formula, space group, system, functional, remark, E_f [eV per atom], expt.
niobium germanide Nb7Ge, #200, -, PET-OMat-S (machine-learned potential), -, -0.1, -
MgMn4Ta4Nb4O24, #3, -, r²SCAN+U, -, -2.8, -
copper cadmium zinc oxide Cu3CdZn2O6, #156, -, MACE-MPA-0 (machine-learned potential), -, -1.0, -
intermetallic TiNi8, #139, -, r²SCAN, -, -0.2, -
Ta4BC, #127, -, optB86b-vdW, doubtful: it includes the strain energy of another functional's geometry, -0.4, -
δ-NiIn, Pm-3m, -, r²SCAN, -, -0.1, "NiIn (P6/mmm): formation enthalpy -47.35 kJ/mol (298.15 K, experimental value quoted from Schmid)"
rubidium barium rhodium fluoride RbBaRhF6, #216, -, SevenNet-0 (machine-learned potential), -, -2.6, -
magnesium titanium oxide MgTiO3, #167, -, HSE, -, -3.0, "MgTiO3 (geikelite, R-3): formation enthalpy -1572.8 kJ/mol, or -3.2602 eV/atom (298.15 K)"
LaRh6Ge3As, #187, -, r²SCAN, -, -0.8, -
(Y0.9375Sb0.0625)2O3, #206, random alloy, r²SCAN, -, -3.7, -
InGeBi, Cm, -, BEEF-vdW, -, 0.2, -
tin silicide Sn9Si7, #156, -, r²SCAN, -, 0.2, -
Ba2GdInTe5, Cmc21, -, HSE, -, -1.5, -
intermetallic NiRu7, #225, -, SevenNet-0 (machine-learned potential), -, 0.1, -
lanthanum uranium nitride La2UN4, #55, -, r²SCAN, -, -1.7, -
Li2ZnScInSe4S, #8, -, r²SCAN, -, -1.3, -